We ran r²SCAN+rVV10 shifted to the HSE06 gap on rubidium zirconium selenide (Rb2ZrSe3) in Cmcm and found that its computed onset above band gap is 0.02 eV, its onset of direct absorption at 10 per μm is 2.26 eV, its direct absorption at 589 nm is 1.7 per μm and its efficiency of an ideal solar cell 0.5 μm thick by direct absorption is 20.8 %.
When a Hf_Sc center in scandium indium zirconium selenide (Sc3In3ZrSe8) in R-3m (Δμ at the growth limit of lowest defect ΔHf) is calculated with r²SCAN+rVV10 with HSE06 band edges, the formation energy with Fermi level at valence band top (charge +1) is 0.35 eV and the formation energy with Fermi level at valence band top (charge 0) is 0.63 eV.
When Be2Cd3SeTe4 in I-4m2 is calculated with r2SCAN, the volume is 28.5 Å³/atom.
When amorphous SiMgTiOxNy (Si:Mg:Ti = 49:43:8, O:N = 77:23) is calculated with a learned potential, the density is 2.827 g/cm³, the number density is 82.131 atoms/nm³ and the mean coordination of the cations is 4.433.
When H4MnNS6Sb3 in R3 is calculated with HISS, the largest spin moment on one atom is 4.620 μB.
Measurements on MgO (Fm-3m) find a longitudinal speed of sound of 9.67 km/s (rock salt, 300 K, Hill average of single-crystal constants, ultrasonic pulse), a transverse speed of sound of 6.05 km/s (Voigt-Reuss-Hill average of measured elastic constants) and a Debye temperature of 942 K (298 K, from elastic constants, sound velocities). When magnesium oxide (MgO) in Fm-3m is calculated with RPBE, the longitudinal speed of sound is 9.19 km/s, the transverse speed of sound is 5.69 km/s and the Debye temperature is 863 K.
When Pm-3m LaPb3(110) on P21/c La2SiO5(100) is calculated with r²SCAN+rVV10 with HSE06 band edges (remark: this method failed a lab check: a barrier's change between two metals on one substrate), the electron barrier is 1.56 eV and the hole barrier is 4.68 eV.
We ran HSE06 on Ce on Si's site in amorphous Na2Si2O5 (mean over sites) (remark: this method failed its lab check; a learned potential made the glass; HSE06 spreads holes too much in silica; the carrier often lies away from the defect) and found that its transition level above valence band (+1/0) is 0.42 eV and its transition level below conduction band (+1/0) is 4.79 eV.